First-principles data

double perovskite Ca₂CrOsO₆
functional: r²SCAN
net moment: 0.00 μB/atom

fluorite-type barium difluoride, under an applied pressure of 2 GPa
functional: DFT-LDA
calculated smallest direct gap: 6.853 eV
lab value: BaF2 (Fm-3m) at ambient pressure: smallest direct gap 11.0 eV (far-UV reflectance)

Sc₂Ni₂In [P4/mbm]
functional: r²SCAN
bulk modulus: 107 GPa

CaZn₂ [Imma]
functional: r²SCAN
width of the hyperbolic range of photon energy: 0.00 eV
chroma C*: 3
lightness L*: 86
redness a*: 0.00
yellowness b*: 3
least plasma energy over polarisations: 4.20 eV

In5GaAlN7 [R3m], +1.2% biaxial strain in the (0001) plane
functional: MACE-MPA-0 (machine-learned potential)
energy relative to the unstrained cell: 3.187 meV/atom
mean in-plane stress, positive in tension: 2.848 GPa

rutile VO2 [P42/mnm], double counting: fixed, kelvin: 600
functional: PBEsol+DMFT at 600 K with a fixed double counting
magnetic ions' share of the states at the poorer edge of the gap by DMFT, taken as 0 if there is no gap or a wide band sets it: 0.0 %

AgAlTe2 [P41212]
functional: HSE
calculated band gap: 2.12 eV
lab value: AgAlTe2 (chalcopyrite, I-42d): band gap 2.27 eV (300 K)

LaAcPt₂Si₂ [P6̄m2]
functional: anisotropic Eliashberg theory in PBEsol
superconducting temperature by anisotropic Eliashberg theory: 7.5 K

ScHg₄H₃ [P3m1]
functional: GGA-PBEsol
energy of formation: -0.20 eV/atom

CaTeI [P2₁/c]
functional: r²SCAN+rVV10
net moment: 0.00 μB/atom

ScAg2Al [Fm-3m]
functional: r²SCAN
net moment: 0.00 μB/atom

TaS2 [R-3m], sheet, 4 layers
functional: PBE+D3(BJ)
cleavage energy: 0.63 J/m2

Ca₃Fe₂O₅Br₂ [Imm2]
functional: r²SCAN+U
net moment: 0.00 μB/atom

InGaSeTe [Cm], sheet, 1 layer
functional: PET-OMat-S+D3(BJ) (machine-learned potential)
cleavage energy: 0.27 J/m2

titanium disilicide (TiSi₂) [I4/mmm]
functional: LAK
volume: 14.2 Å³/atom
lab value: TiSi2 (Fddd): volume 14.14 Å³/atom (diffraction)

Zn₆Se₂STe₃ [P31m]
functional: r²SCAN+SOC
calculated band gap: 0.66 eV